Formula & Space group & Functional & Result & experiment \\
\hline
AlMg3Pt4 & No. 123 & r2SCAN & E_hull 9 meV atom⁻¹; cohesive energy (E_coh) 4.90 eV per atom; density of states at the Fermi level 0.27 per eV per atom; bare electronic specific heat coefficient γ 5.04 mJ/(mol K²); mass density 12.01 g/cc; ΔEf with SOC -0.934 eV per atom & - \\
FeNi2Y & No. 166 & r2SCAN & E_hull 20 meV atom⁻¹; cohesive energy (E_coh) 4.78 eV per atom; density of states at the Fermi level 0.48 per eV per atom; bare electronic specific heat coefficient γ 4.52 mJ/(mol K²); mass density 7.35 g/cc & - \\
Co6Ga5Nb & No. 65 & r2SCAN & E_hull 26 meV atom⁻¹; cohesive energy (E_coh) 4.30 eV per atom; density of states at the Fermi level 0.33 per eV per atom; bare electronic specific heat coefficient γ 9.2 mJ/(mol K²); mass density 9.02 g/cc & - \\
Sr2Pt3InGe4 & P-4m2 & r2SCAN & E_hull 36 meV atom⁻¹; cohesive energy (E_coh) 4.60 eV per atom; density of states at the Fermi level 0.37 per eV per atom; bare electronic specific heat coefficient γ 8.6 mJ/(mol K²); mass density 9.42 g/cc; ΔEf with SOC -0.728 eV per atom & - \\
Zr3Fe8Ga & R3m & r2SCAN & E_hull 57 meV atom⁻¹; cohesive energy (E_coh) 4.94 eV per atom; density of states at the Fermi level 0.56 per eV per atom; bare electronic specific heat coefficient γ 15.8 mJ/(mol K²); mass density 7.63 g/cc & - \\
CuMg2Zr & No. 139 & r2SCAN & E_hull 15 meV atom⁻¹; cohesive energy (E_coh) 3.33 eV per atom; density of states at the Fermi level 0.47 per eV per atom; bare electronic specific heat coefficient γ 4.40 mJ/(mol K²); mass density 4.41 g/cc & - \\
FeIr9Ta2 & No. 123 & r2SCAN & E_hull 14 meV atom⁻¹; cohesive energy (E_coh) 7.58 eV per atom; density of states at the Fermi level 0.53 per eV per atom; bare electronic specific heat coefficient γ 14.9 mJ/(mol K²); mass density 20.48 g/cc; ΔEf with SOC -0.520 eV per atom & - \\
Ni4PtZn & No. 65 & r2SCAN & E_hull 64 meV atom⁻¹; cohesive energy (E_coh) 4.44 eV per atom; density of states at the Fermi level 0.93 per eV per atom; bare electronic specific heat coefficient γ 13.14 mJ/(mol K²); mass density 11.61 g/cc; ΔEf with SOC -0.141 eV per atom & - \\
PdRh2Se4 & No. 227 & r2SCAN & E_hull 2 meV atom⁻¹; cohesive energy (E_coh) 4.06 eV per atom; density of states at the Fermi level 0.46 per eV per atom; bare electronic specific heat coefficient γ 7.56 mJ/(mol K²); mass density 7.42 g/cc & - \\
Ba4Sr3 & No. 139 & r2SCAN & E_hull 0.0 meV atom⁻¹; cohesive energy (E_coh) 1.95 eV per atom; density of states at the Fermi level 0.63 per eV per atom; bare electronic specific heat coefficient γ 10.36 mJ/(mol K²); mass density 3.07 g/cc & - \\
ZrZn2Al & P4/mmm & r2SCAN & E_hull 0.0 meV atom⁻¹; cohesive energy (E_coh) 3.49 eV per atom; density of states at the Fermi level 0.30 per eV per atom; bare electronic specific heat coefficient γ 2.84 mJ/(mol K²); mass density 6.26 g/cc & - \\
Ag5La6Mg & No. 71 & r2SCAN & E_hull 18 meV atom⁻¹; cohesive energy (E_coh) 3.53 eV per atom; density of states at the Fermi level 0.80 per eV per atom; bare electronic specific heat coefficient γ 22.6 mJ/(mol K²); mass density 6.84 g/cc & - \\
As3Ir4La2Mn & No. 115 & r2SCAN & E_hull 62 meV atom⁻¹; cohesive energy (E_coh) 5.68 eV per atom; density of states at the Fermi level 0.45 per eV per atom; bare electronic specific heat coefficient γ 10.6 mJ/(mol K²); mass density 11.91 g/cc; ΔEf with SOC -0.844 eV per atom & - \\
Pt6RhZr & No. 123 & r2SCAN & E_hull 58 meV atom⁻¹; cohesive energy (E_coh) 6.19 eV per atom; density of states at the Fermi level 0.88 per eV per atom; bare electronic specific heat coefficient γ 16.72 mJ/(mol K²); mass density 18.07 g/cc; ΔEf with SOC -0.514 eV per atom & - \\
Cu3Sc2Si & No. 194 & r2SCAN & E_hull 8 meV atom⁻¹; cohesive energy (E_coh) 4.53 eV per atom; density of states at the Fermi level 0.51 per eV per atom; bare electronic specific heat coefficient γ 7.26 mJ/(mol K²); mass density 5.81 g/cc & - \\
Zn3Zr & No. 59 & r2SCAN & E_hull 19 meV atom⁻¹; cohesive energy (E_coh) 2.83 eV per atom; density of states at the Fermi level 0.53 per eV per atom; bare electronic specific heat coefficient γ 5.00 mJ/(mol K²); mass density 7.36 g/cc & - \\
Ca8Sn2Zn & No. 12 & r2SCAN & E_hull 42 meV atom⁻¹; cohesive energy (E_coh) 2.66 eV per atom; density of states at the Fermi level 0.40 per eV per atom; bare electronic specific heat coefficient γ 10.4 mJ/(mol K²); mass density 2.89 g/cc; ΔEf with SOC -0.423 eV per atom & - \\
MnSiV & No. 189 & r2SCAN & E_hull 41 meV atom⁻¹; cohesive energy (E_coh) 4.63 eV per atom; density of states at the Fermi level 0.65 per eV per atom; bare electronic specific heat coefficient γ 4.62 mJ/(mol K²); mass density 5.82 g/cc & - \\
IrRuSb6 & No. 12 & r²SCAN+rVV10 & E_hull 43 meV atom⁻¹; cohesive energy (E_coh) 4.14 eV per atom; density of states at the Fermi level 0.62 per eV per atom; bare electronic specific heat coefficient γ 11.60 mJ/(mol K²); mass density 8.48 g/cc; ΔEf with SOC -0.258 eV per atom & - \\
SrAg3Pd4O12 & Im-3 & r2SCAN & E_hull 30 meV atom⁻¹; cohesive energy (E_coh) 3.72 eV per atom; density of states at the Fermi level 0.41 per eV per atom; bare electronic specific heat coefficient γ 19.4 mJ/(mol K²); mass density 7.50 g/cc & - \\
FeB-type MnB & Pnma & r2SCAN & E_hull 0.0 meV atom⁻¹; cohesive energy (E_coh) 5.18 eV per atom; density of states at the Fermi level 0.19 per eV per atom; bare electronic specific heat coefficient γ 0.90 mJ/(mol K²); mass density 6.56 g/cc & Sommerfeld coefficient 5.48 mJ/(mol K²), density 6.2 g/cm³ (288 K) \\
Ba2Ag3AlGe4 & P-4m2 & r2SCAN & E_hull 67 meV atom⁻¹; cohesive energy (E_coh) 3.52 eV per atom; density of states at the Fermi level 0.37 per eV per atom; bare electronic specific heat coefficient γ 8.7 mJ/(mol K²); mass density 6.64 g/cc & - \\
GaIrRh6 & No. 123 & r2SCAN & E_hull 10 meV atom⁻¹; cohesive energy (E_coh) 5.51 eV per atom; density of states at the Fermi level 0.78 per eV per atom; bare electronic specific heat coefficient γ 14.72 mJ/(mol K²); mass density 13.22 g/cc; ΔEf with SOC -0.187 eV per atom & - \\
HfPd & No. 221 & r2SCAN & E_hull 87 meV atom⁻¹; cohesive energy (E_coh) 5.83 eV per atom; density of states at the Fermi level 0.83 per eV per atom; bare electronic specific heat coefficient γ 3.90 mJ/(mol K²); mass density 13.06 g/cc; ΔEf with SOC -0.600 eV per atom & HfPd (Cmcm): formation enthalpy -134.8 kJ/mol (high-temperature mixing calorimetry at 1400 K) \\
Ir6ScTa & No. 123 & r2SCAN & E_hull 0.0 meV atom⁻¹; cohesive energy (E_coh) 7.56 eV per atom; density of states at the Fermi level 0.71 per eV per atom; bare electronic specific heat coefficient γ 13.44 mJ/(mol K²); mass density 19.18 g/cc; ΔEf with SOC -0.717 eV per atom & - \\
Zr6GaTe & I4/mmm & r2SCAN & E_hull 117 meV atom⁻¹; cohesive energy (E_coh) 5.28 eV per atom; density of states at the Fermi level 1.05 per eV per atom; bare electronic specific heat coefficient γ 19.76 mJ/(mol K²); mass density 7.14 g/cc; ΔEf with SOC -0.369 eV per atom & - \\
Bi4Pd6Sr & No. 187 & r2SCAN & E_hull 74 meV atom⁻¹; cohesive energy (E_coh) 3.59 eV per atom; density of states at the Fermi level 0.44 per eV per atom; bare electronic specific heat coefficient γ 11.6 mJ/(mol K²); mass density 10.87 g/cc; ΔEf with SOC -0.308 eV per atom & - \\
Ag5Co3F12 & No. 189 & r²SCAN+U & E_hull 11 meV atom⁻¹; density of states at the Fermi level 0.60 per eV per atom; bare electronic specific heat coefficient γ 28.2 mJ/(mol K²); mass density 5.87 g/cc & - \\
AlGa2Nb & No. 119 & r2SCAN & E_hull 0.0 meV atom⁻¹; cohesive energy (E_coh) 4.35 eV per atom; density of states at the Fermi level 0.12 per eV per atom; bare electronic specific heat coefficient γ 1.12 mJ/(mol K²); mass density 6.87 g/cc & - \\
Ca2Pt2ZnIn3 & Cm & r2SCAN & E_hull 19 meV atom⁻¹; cohesive energy (E_coh) 3.79 eV per atom; density of states at the Fermi level 0.42 per eV per atom; bare electronic specific heat coefficient γ 7.92 mJ/(mol K²); mass density 8.39 g/cc; ΔEf with SOC -0.756 eV per atom & - \\
Sr2Cu4AgSb3 & P-4m2 & r2SCAN & E_hull 48 meV atom⁻¹; cohesive energy (E_coh) 3.43 eV per atom; density of states at the Fermi level 0.26 per eV per atom; bare electronic specific heat coefficient γ 6.0 mJ/(mol K²); mass density 6.95 g/cc; ΔEf with SOC -0.466 eV per atom & - \\
GaNbRu & No. 194 & r2SCAN & E_hull 128 meV atom⁻¹; cohesive energy (E_coh) 5.59 eV per atom; density of states at the Fermi level 0.52 per eV per atom; bare electronic specific heat coefficient γ 3.69 mJ/(mol K²); mass density 9.66 g/cc & - \\